First-principles data

## BiTe in P-3m1, compare: elements
RPBE results
volume calculated with the RPBE functional: 48.34 Å³ per atom
ΔEf (RPBE): -0.210 eV/atom
observed: volume = 33.89 Å³/atom (diffraction), formation enthalpy = -34 kJ/mol (298 K, EMF of concentration cells)

## perovskite KTO, ε_biax = -1.2% in the (001) plane
HSE06@PBE results
calculated band gap Eg: 3.96 eV
observed: unstrained KTaO3 (perovskite, Pm-3m): band gap = 3.5 eV (approximate)

## cobalt oxide hydroxide in Pnnm
r2SCAN+U results
calculated band gap Eg: 2.07 eV

## Ge1 S1 Se1, two-dimensional structure
DFT (PBE) results
softest optical mode frequency at q = 0 (negative if unstable): 122.8 1/cm

## Cu3 Rh1 in Pm-3m
DFT (PBEsol) results
E_form: 0.06 eV/atom

## vacancy-ordered double perovskite Cs2SnCl6 in Fm-3m
DFT-LDA results
effective mass of electrons: 0.51 m0

## CaNi4In in F-43m
DFT (r2SCAN) results
net spin moment: 0.10 μB per atom

## diopside (calcium magnesium metasilicate) in C2/c
DFT (r2SCAN) results
shear elastic modulus: 74 GPa
Young modulus: 182 GPa
observed: shear modulus = 67 GPa (clinopyroxene, 298 K), Young's modulus = 170 GPa (diopside, sintered bioceramic)

## B4 Dy1 Mo1 in Pbam
DFT (r2SCAN) results
volume per atom: 10.5 Å³ per atom

## MoWN2 in P3m1, 4 + 4 superlattice
DFT (r2SCAN) results
calculated band gap Eg: 0.00 eV

## Ag1 Li1 Sr1 Te2 in P3m1
r2SCAN+rVV10, with polar phonons by Feynman's polaron results
mp* (large electron polaron): 0.206 m0
m_pol* (large hole polaron): 0.543 m0

## Al1 Hg1 S2 in Amm2
r2SCAN+rVV10 results
static dielectric constant: 14.2